With r2SCAN, we obtain for CaScSn₂ in Amm2 a rigidity modulus of 29.7 GPa, a Young's modulus E of 75.7 GPa, a Poisson's ratio (μ) of 0.27, a D_calc of 5.02 g/cc, a hydrostatic bulk modulus of 55.7 GPa and an elastic anisotropy index Aᵁ of 1.1.
With r²SCAN with spin–orbit coupling, we obtain for n-type carriers in Ca₂ZnP₂ in Cmc2₁ a (PF/τ)_max (300 K, abs(S) ≥ 100 μV/K) of 4.5 ×10¹⁰ W/(m K² s) and a (PF/τ)_max (600 K, abs(S) ≥ 100 μV/K) of 15 ×10¹⁰ W/(m K² s).
With r2SCAN, we obtain for Pd₉ZnAl₂ in P4/mmm a mean atoms-in-molecules (AIM) charge on Pd of -0.46 e, a mean atoms-in-molecules (AIM) charge on Zn of 0.56 e and a mean atoms-in-molecules (AIM) charge on Al of 1.79 e.
With r²SCAN+rVV10 with HSE06 band edges, we obtain for F-43m ZnTe(110) on F-43m TbNiSb(110) (remark: 4f levels left out) an Ev(film) - Ev(substrate) of -1.08 eV and an Ec(film) - Ec(substrate) of 0.50 eV.
Calculations on LaPd₂F₁₁ in I4/mcm with r2SCAN yield an energy separation between the two highest valence bands of 0.07 eV.
Calculations on Rb₂CoF₆ in Fm3̄m with r²SCAN+U (remark: In frozen waves, with the same functional and other k-points, the mode nearest to the one at 247 cm⁻¹ lies at 233, so that frequency is doubtful) yield a pressure coefficient of the highest-frequency mode of 3.6 cm-1/GPa, a −d ln ω_max/d ln V of 0.12, a γ_min for phonon modes with ω ≥ 50 cm-1 of 0.12 and a bulk modulus B of 22 GPa.
Calculations on ordered Sn₀.₂₅Ge₀.₆₂₅Si₀.₁₂₅ in P3m1 (uniaxial strain ∥ [0001]: +3%, transverse dimensions constant) with PBEsol yield a frequency of the lowest Γ-point optical mode (negative values denote imaginary frequencies) of 41.47 cm⁻¹.
Calculations on K₄Ni₃O₆ in P1 with r²SCAN+U yield a magnetic moment per atom of 0.0 μB per atom.
Experiment gives GdH3 (P-3c1) an optical gap of 2.55 eV (at an unstated temperature, by optical transmission, on a film). With PBEsol+SOC, we obtain for GdH₃ in P6₃/mmc (biaxially strained by +1% in the (0001) plane) a calculated VBM–CBM gap of 0.0 eV.
With r²SCAN+rVV10, we obtain for Ba₂S₃ in I4₁md an enthalpy of formation of -2.0 eV/atom.
With r2SCAN, we obtain for the MgFeIr₂ (210) surface in Fm3̄m a surface energy γ of 2.4 J m-2.
Calculations on Ba₂Sr₄Sb₃F₂ in I4/mmm with r²SCAN+rVV10 yield a second-order elastic constant C11 of 68.4 GPa, a second-order elastic constant C12 of 28.0 GPa, a second-order elastic constant C13 of 20.1 GPa, a second-order elastic constant C33 of 84.2 GPa, a second-order elastic constant C44 of 18.7 GPa and a second-order elastic constant C66 of 30.0 GPa.
With r²SCAN+rVV10 with HSE06 band edges, we obtain for P on S's site in orpiment (As2S3) in P21/c (site 4e at 0.17 0.1 0.15, in the growth that favours it most) a formation energy at the VBM for charge state +1 of 1.29 eV, a formation energy at the VBM for charge state 0 of 1.80 eV and a formation energy at the VBM for charge state -1 of 3.05 eV.
With r²SCAN+rVV10, we obtain for La₂AcS₃ in Immm a density of states at the Fermi energy including spin-orbit interaction of 0.56 per eV per atom.
With r²SCAN+rVV10, we obtain for Y8P3Te4Se in R-3m a real dielectric function ε1(633 nm) of 3.2 and an ε″(633 nm) of 6.0.
Calculations on brizziite (NaSbO₃) (300 K) with r2SCAN yield a lattice thermal conductivity of 9.0 W/m-K, a κL (isotopically pure) of 9.1 W/m-K, a κL at 100 nm grain size of 5.8 W/m-K, a lattice component of thermal diffusivity of 3.7 mm²/s, a constant-volume volumetric heat capacity ρc_v of 2.42 MJ/(m³ K) and a heat-capacity-weighted anharmonic linewidth-to-frequency ratio in percent of 1.3.
Calculations on TiTe₂ in Fd3̄m with PBEsol+DMFT yield a maximum long-time d-shell magnetic moment in the paramagnetic phase of 0.109 μB, a largest instantaneous d-shell moment m_inst of 1.516 μB and an effective mass enhancement of 1.146.
Calculations on MgV3O7 in Pnma with r²SCAN+U and HSE06 yield a highest polar longitudinal optical phonon frequency of 1081 cm⁻¹.
With r²SCAN with HSE06 band edges, we obtain for Cl on O's site in Lu2WO6 in P2/c (site 4g at 0.35 0.03 0.07, in the growth that favours it most) (remark: further charges may be stable) a formation energy at the VBM for charge state +1 of -1.29 eV, a formation energy at the VBM for charge state 0 of 2.56 eV and a formation energy at the VBM for charge state -1 of 8.03 eV.
With r²SCAN+rVV10, we obtain for cubic C(110) on top of NiAl(110) (remark: an idealized interface; this method failed its lab check) a relaxed-ion inverse interface capacitance of -4.2 m²/F and a ΔEOT in the static (relaxed-ion) limit of -1.5 Å.
With r2SCAN, we obtain for La₃Ir₂PdSn₃ in P6̄2m an absorptive part of the interband relative permittivity at 0.5 eV of 46, an absorptive part of the interband relative permittivity at 0.75 eV of 21, an absorptive part of the interband relative permittivity at 1 eV of 24, an absorptive part of the interband relative permittivity at 1.25 eV of 32, an absorptive part of the interband relative permittivity at 1.5 eV of 26 and an absorptive part of the interband relative permittivity at 2 eV of 19.
With r2SCAN, we obtain for Sr₂PtCuP₂ in P6̄m2 a reflectivity at 450 nm of 29 %, a reflectivity at 550 nm of 37 %, a reflectivity at 633 nm of 33 % and a reflectivity at 650 nm of 34 %.
Calculations on interstitial F in BaHfF6 in Cmme with HSE06 yield a (0/+1) donor level above the valence band of 0.94 eV, a donor ionization energy (0/+1) of 8.59 eV, an acceptor ionization energy (−1/0) of 2.36 eV and a (−1/0) acceptor level below the conduction band of 7.16 eV.
Calculations on Ni₃(PO₄)(P₂O₇) in P2₁/c with r²SCAN+U yield a minimum P–O interatomic distance of 1.48 Å and a minimum Ni–O interatomic distance of 1.91 Å.
With r2SCAN, we obtain for YbFe₂Si₂ in I4/mmm an occupation n_5d per Yb atom of 2.3, a DOS-weighted average of E − EF over occupied Yb 5d states of -3.87 eV, an occupation n_4f per Yb atom of 13.5, a DOS-weighted average of E − EF over occupied Yb 4f states of -0.72 eV, an occupation n_3d per Fe atom of 6.8 and a DOS-weighted average of E − EF over occupied Fe 3d states of -2.59 eV.
Calculations on PbAlCl₅ in C2/c with r²SCAN+rVV10 yield an EFG Vzz (Pb) of -35.2 ×10²¹ V/m², an EFG asymmetry (Pb) of 0.32, an EFG Vzz (Al) of -0.23 ×10²¹ V/m², an EFG asymmetry (Al) of 0.35, a magnitude of the Al quadrupole coupling constant of 0.818 MHz and a highest ν_NQR(Al) of 0.240 MHz.
Calculations on Ba8PN2 in C2/m with r²SCAN+rVV10 yield a second-order elastic constant C11 of 11.8 GPa, a second-order elastic constant C12 of 7.7 GPa, a second-order elastic constant C13 of 5.1 GPa, a second-order elastic constant C22 of 9.8 GPa, a second-order elastic constant C23 of 5.2 GPa and a second-order elastic constant C33 of 10.5 GPa.
Calculations on ZrNb2Ti3Ge2Si in Amm2 (+1.2% biaxial strain in the (010) plane) with vdW-DF-cx yield a density of states within about 0.2 eV of the Fermi energy of 0.347 states/eV per atom.
With SCAN+rVV10, we obtain for a sheet of AsP3 in Pm (3 layers) a calculated VBM–CBM gap of 1.0 eV.
With r2SCAN, we obtain for YNi₂In₂ in P4/nmm a plasma frequency of 4.70 eV, a Fermi-surface rms average of vF of 4.91 ×10⁵ m/s, a product of electrical resistivity ρ and carrier mean free path λ of 11.4 ×10⁻¹⁶ Ω m², a minimum plasma energy ħω_p of 3.71 eV, a largest intraband plasma frequency of 5.12 eV and a resistivity × MFP along the best axis of 9.31 ×10⁻¹⁶ Ω m².
With HSE06, we obtain for CdZn(NH₂)F₃ in Cmc2₁ a calculated direct band gap of 4.12 eV, a calculated band gap including spin-orbit coupling of 4.09 eV, a D_calc of 4.12 g/cc and a decomposition energy (negative if stable) of 33 meV atom⁻¹.
With r2SCAN, we obtain for Na₂MgSe₂ in Ibam a r2SCAN-calculated gap in the absence of spin-orbit effects of 2.90 eV.